HSE06 predicts that Pt3Se8 (R-3, rhombohedral) has an elastic constant C33 of 106.4 GPa, an elastic constant C44 of 43.41 GPa, a Poisson's ratio (Hill average) of 0.291, a longitudinal speed of sound in a polycrystal of 3.790 km/s, a transverse speed of sound in a polycrystal of 2.057 km/s and an elastic Debye temperature of 248.8 K.

PBEsol predicts that Ti4PbSiN2 (P-6m2, hexagonal) (cell parameters taken from Ti4SnSiN2) has an elastic constant C33 of 291.9 GPa, an elastic constant C44 of 111.2 GPa, a Poisson's ratio (Hill average) of 0.293, a longitudinal speed of sound in a polycrystal of 6.365 km/s, a transverse speed of sound in a polycrystal of 3.447 km/s and an elastic Debye temperature of 486.6 K.

PBEsol gives Ba5LiZn4 (P4/mmm, tetragonal) an elastic constant C33 of 27.42 GPa, an elastic constant C44 of 16.23 GPa, a Poisson's ratio (Hill average) of 0.220, a longitudinal speed of sound in a polycrystal of 2.824 km/s, a transverse speed of sound in a polycrystal of 1.692 km/s and an elastic Debye temperature of 173.3 K.

PBEsol gives NaLi2As (R3m) an elastic constant C33 of 33.75 GPa, an elastic constant C44 of 7.69 GPa, a Poisson's ratio (Hill average) of 0.202, a longitudinal speed of sound in a polycrystal of 4.497 km/s, a transverse speed of sound in a polycrystal of 2.748 km/s and an elastic Debye temperature of 329.4 K.

PBEsol predicts that Pb2MgSi2O7 (P-421m, tetragonal) (cell parameters taken from Ca2MgSi2O7) has an elastic constant C33 of 163.6 GPa, an elastic constant C44 of 47.90 GPa, a Poisson's ratio (Hill average) of 0.333, a longitudinal speed of sound in a polycrystal of 4.943 km/s, a transverse speed of sound in a polycrystal of 2.476 km/s and an elastic Debye temperature of 354.4 K.

RPBE predicts that alpha-NbO2 has an elastic constant C33 of 316 GPa, an elastic constant C44 of 82.0 GPa and an elastic constant C66 of 56.9 GPa. As measured, it has a C33 of 388 GPa (295 K, ultrasonic velocities), a C44 of 94 GPa (single crystal, 293 K) and a C66 of 57 GPa (single crystal, 293 K).

PBEsol gives CsYSeTe (R3m, rhombohedral) an elastic constant C33 of 68.27 GPa, an elastic constant C44 of 16.87 GPa, a Poisson's ratio (Hill average) of 0.268, a longitudinal speed of sound in a polycrystal of 3.324 km/s, a transverse speed of sound in a polycrystal of 1.871 km/s and an elastic Debye temperature of 190.3 K.

PBEsol gives BaNiF6 (R-3, rhombohedral) an elastic constant C33 of 65.93 GPa and an elastic constant C44 of 11.68 GPa.

PBE gives ThMn12-type TiBe12 an elastic constant C33 of 292 GPa, an elastic constant C44 of 127 GPa and an elastic constant C66 of 116 GPa.

r²SCAN gives YbAg2P2 (P-3m1) (on the lattice of YbZn2P2) an elastic constant C33 of 141.7 GPa, an elastic constant C44 of 50.20 GPa, a Poisson's ratio (Hill average) of 0.331, a longitudinal speed of sound in a polycrystal of 4.441 km/s, a transverse speed of sound in a polycrystal of 2.231 km/s and an elastic Debye temperature of 282.0 K.

PBEsol predicts that CaIn2TiO6 (R3, rhombohedral) has an elastic constant C33 of 209.1 GPa, an elastic constant C44 of 56.30 GPa, a Poisson's ratio (Hill average) of 0.332, a longitudinal speed of sound in a polycrystal of 6.517 km/s, a transverse speed of sound in a polycrystal of 3.270 km/s and an elastic Debye temperature of 472.0 K.

PBEsol predicts that Ti4Nb3Pt2 (P-3m1, trigonal) has an elastic constant C33 of 285.6 GPa, an elastic constant C44 of 97.84 GPa, a Poisson's ratio (Hill average) of 0.298, a longitudinal speed of sound in a polycrystal of 5.498 km/s, a transverse speed of sound in a polycrystal of 2.950 km/s and an elastic Debye temperature of 390.7 K.